orthorhombic (NH4)2FeF5·H2O in Pbcn / r²SCAN+U+rVV10 / calculated direct band gap: 3.83 eV
monoclinic CoLaY3 in C2/m / r2SCAN / minimum lanthanum–cobalt bond distance d_min: 2.39 Å / minimum yttrium–cobalt bond distance d_min: 2.59 Å
rhombohedral Bi2PoSe2 in R-3m / HSE06+D3 (remark: without spin-orbit coupling) / calculated energy band gap: 0.7 eV
cubic O3Sc2, nearest-neighbor F_O–Si_Sc pair / PBE0 / metastable E(0/-) - E_VBM: 5.66 eV / metastable E(-/2-) - E_VBM: 5.69 eV
theta-Al2O3 in C2/m, Ga on Al's site next to interstitial H / r2SCAN / binding energy Eb (Ga_Al^{×} + H_i^{•} -> (Ga_Al-H_i)^{•}, positive means attraction): 0.04 eV / binding energy Eb (Ga_Al^{×} + H_i′ -> (Ga_Al-H_i)′, positive means attraction): 0.07 eV
orthorhombic K2MnTe2 in Ibam / r²SCAN+rVV10 / potassium 3p occupation number per atom: 6.0 / normalized first moment of the occupied K 3p projected density of states about the VBM: -13.75 eV / manganese 3d occupation number per atom: 5.4 / normalized first moment of the occupied Mn 3d projected density of states about the VBM: -2.54 eV / tellurium 5s occupation number per atom: 1.8 / normalized first moment of the occupied Te 5s projected density of states about the VBM: -9.93 eV
orthorhombic As2Ga5PS3 in Pmm2 / r2SCAN / Kurtz–Perry effective second-harmonic generation coefficient dKP: 28.8 pm/V / d_max for E(2ω) ∥ E(ω): 40.8 pm/V / Miller coefficient: 0.100 pm/V
monoclinic Au7Cu2Ga2 in C2/m / r2SCAN / formation energy: 0.0 eV/atom
tetragonal Pt9TiY2 in P4/mmm / r2SCAN / intraband plasma frequency: 3.69 eV / Fermi velocity vF (rms): 3.99 ×10⁵ m/s / figure of merit ρ0λ: 16.9 ×10⁻¹⁶ Ω m² / plasma frequency along the direction where it is lowest: 3.37 eV / highest plasma frequency ωp in any direction: 3.84 eV / resistivity scaling figure of merit ρλ for the best axis: 15.5 ×10⁻¹⁶ Ω m²
monoclinic As3GeSi2 in C2/m / r²SCAN+rVV10 / layer exfoliation energy: 17.2 meV/Å^2 / E_exfol/atom: 58 meV/atom / IE (monolayer): 5.65 eV / electron affinity (EA) of a single layer: 3.87 eV
rhombohedral O12P3TiW in R3c / r²SCAN+U / ρ_calc: 3.71 g/cc
triclinic C20H24N2 in P-1 / r²SCAN+rVV10 / E_above_hull: 134 meV/atom / atomisation energy per atom: 4.83 eV/atom / ρ_calc: 1.21 g/cc
rhombohedral Fe2IKO6 in R3 / MVS / magnetic moment per atom: 0.0 Bohr magnetons per atom
VPt3 on diamond(110) / r²SCAN with HSE06 band edges (remark: this method failed its lab check) / Schottky barrier height for electrons: 4.14 eV / Schottky barrier height for holes: 1.16 eV
monoclinic Al2P4Sr3 in C2/c / r2SCAN / ρ_calc: 3.26 g/cc / ΔE vs. competing phases: -48 meV/atom / atomisation energy per atom: 4.09 eV/atom
monoclinic O9Te2V2 in P21/c, native vanadium interstitial / r²SCAN with HSE06 band edges (remark: further charges may be stable) / E(5+/4+) - E_VBM: 1.49 eV / E_CBM - E(5+/4+): 1.74 eV / E(4+/2+) - E_VBM: 1.86 eV / E_CBM - E(4+/2+): 1.37 eV / E(2+/+) - E_VBM: 2.24 eV / E_CBM - E(2+/+): 0.99 eV
monoclinic Np2Rb3Se6Zr in C2/m / r²SCAN+rVV10 / worst-axis resistivity scaling figure of merit ρ0 × λ: 246 ×10⁻¹⁶ Ω m² / transport spin polarization Pt: 100 %
congolite (B7ClFe3O13), at 300 K / r²SCAN+U / third- to second-order force ratio F3/F2 in percent at classical thermal displacements: 11 / four-phonon share of heat-carrying phonon scattering in per cent: 4 / Wigner coherence term as a percentage of total κL: 6
rhombohedral Al3Hf2Rh in R-3m / r2SCAN (remark: metallic, and in good metals electrons carry most of the heat) / electronic part of the thermal conductivity at room temperature derived from the electrical resistivity via the W–F law: 27 W/mK / bulk-to-shear modulus ratio: 1.54 / longitudinal sound velocity: 5.63 km s⁻¹ / sound velocity vT (shear mode): 3.32 km s⁻¹ / average elastic wave velocity vm: 3.68 km s⁻¹ / θD: 429 K / minimum phonon thermal conductivity: 1.0 W/mK
hexagonal PtSbSr in P-6m2 / phonons alone in r²SCAN, at 300 K / electron MFP at room temperature from r²SCAN: 6.3 nm
K3IrSn12 in Fm-3 / r²SCAN+rVV10 / ρ_calc: 5.22 g/cc / ΔE vs. competing phases: 136 meV/atom / atomisation energy per atom: 3.33 eV/atom / density of states at the Fermi energy: 0.08 per eV per atom
rhombohedral CGe3 in R-3m / r2SCAN / N(E) within ~0.2 eV of EF: 0.073 states/eV per atom
tetragonal BrOSm in P4/nmm / r²SCAN+D3(BJ) / formation energy: -3.1 eV/atom; vs measured: formation enthalpy -941.3 kJ/mol (with estimated heat capacities, at 298 K, by Knudsen effusion)
triclinic C14H8N6S2 in P-1 / r²SCAN+rVV10 / average Bader volume of C: 9.5 Å^3 / average Bader volume of H: 6.5 Å^3 / average Bader volume of N: 15.8 Å^3 / average Bader volume of S: 19.9 Å^3
Ta2Hf3CrN6 in C2/m / LDA / N(E) within ~0.4 eV of EF: 0.397 states/eV per atom
1T-HfSe2, V_Se center / DD-RSH-CAM (remark: further charges may be stable) / E(2+/+) - E_VBM: 1.20 eV / E_CBM - E(2+/+): 0.05 eV / E(+/0) - E_VBM: 1.24 eV / E_CBM - E(+/0): 0.01 eV
CaMgSi2P4 in I-4 / r2SCAN (remark: signs depend on the cell's orientation) / SHG coefficient d14: 20.1 pm/V / SHG coefficient d31: -8.37 pm/V
triclinic C8H8Cu3Na2O16 in P-1 / r²SCAN+rVV10 / C24: -1.9 GPa / C25: 4.5 GPa / C26: -4.5 GPa / C34: 3.0 GPa / C35: 1.2 GPa / C36: -0.2 GPa
tetragonal C2Hf3Rh2 in I4/mmm / r2SCAN / bulk modulus K: 220 GPa
tetragonal CuLa4Zn in P4/mmm / PET-OMAD-S (machine-learned potential) (remark: doubtful: it relaxed to a cell whose proportions differ from the given one's by over 8%) / frequency of the lowest Γ-point optical mode (negative values denote imaginary frequencies): 36.28 1/cm
CsAcS2 in P63/mmc / PBEsol (remark: without LO-TO splitting) / highest optical phonon frequency at Γ: 244 1/cm
monoclinic C14H12Br2HgN2O4 in C2/c / r²SCAN+rVV10 / E_above_hull: 248 meV/atom / atomisation energy per atom: 4.85 eV/atom / ρ_calc: 2.64 g/cc / spin-orbit-corrected formation energy per atom: -0.264 eV/atom